At the PBE level, trigonal Zn2SeS in No. 156 (2 + 2 superlattice) shows a crystal density of 4.590 g/cc, an average nearest-neighbor distance of 2.399 Å, an a-axis lattice constant of 3.951 Å, a length of lattice vector c of 12.94 Å, an average bond length from S to its 4 closest atoms of 2.388 Å and an average bond length from Se to its 4 closest atoms of 2.458 Å.

According to r2SCAN, rhombohedral iridium trifluoride in No. 167 has a calculated Eg (direct) of 1.77 eV.

At the PET-OMAD-S (machine-learned potential) level, B1 barium selenide (at 2 GPa) shows a cell volume per atom of 33.7 Å³/atom. When BaSe (Fm-3m) at ambient pressure is measured, the volume is 35.94 Å³/atom (diffraction).

At the PBE+D3(BJ) level, a sheet of TiS2 in P-3m1 (4 layers) shows a cleavage energy Ecl of 0.57 J m⁻².